Simulation summary

DFT-PBEsol predicts that a (001)-oriented surface of orthorhombic strontium zinc oxide SrZnO2 (space group Pnma) (5.6 Å thick) has a surface electron affinity χ of 3.20 eV.
DFT-PBEsol gives a (010)-oriented surface of orthorhombic intermetallic TaW (space group Cmmm) (13.9 Å thick) an E_vac − EF of 4.87 eV.
DFT (r2SCAN) gives rock salt LaS (biaxially strained by -1% in the (001) plane) a volume per atom of 25.1 Å3/atom. Measurements on unstrained LaS (Fm-3m) find a volume of 24.24 Å³/atom (diffraction).
r²SCAN+U gives Li2Mn2O5 (space group C2) a maximum magnetic moment on an individual atom of 2.62 Bohr magnetons, a saturation magnetisation μ_0M_s of 0.85 T and a lowest energy among non-FM spin configurations, referenced to FM of 2 meV per magnetic atom.
DFT-PBE predicts that trigonal zirconium hafnium nitride Zr2HfN3 (space group P-3m1) has a volume per atom of 12.0 Å3/atom.
MACE-MPA-0 (machine-learned potential) predicts that cubic intermetallic NiCu2In (space group F-43m) has a volume per atom of 13.9 Å3/atom.
DFT (r2SCAN) gives orthorhombic KNb2(CN)6 (space group Amm2) a density of 1.71 g cm⁻³ and a cohesive energy Ec of 5.74 eV/atom.
r²SCAN+rVV10 predicts that triclinic HBr3 (space group P-1) has a density of 3.77 g cm⁻³ and a cohesive energy Ec of 1.81 eV/atom.